SCAN0 predicts that copper(II) metavanadate (CuV2O6) (P-1) has a highest spin moment of any atom of 0.787 Bohr magnetons. As measured, it has an ordered moment of 0.7 μB (triclinic, for Cu, 0 K, powder neutron diffraction with NMR extrapolation).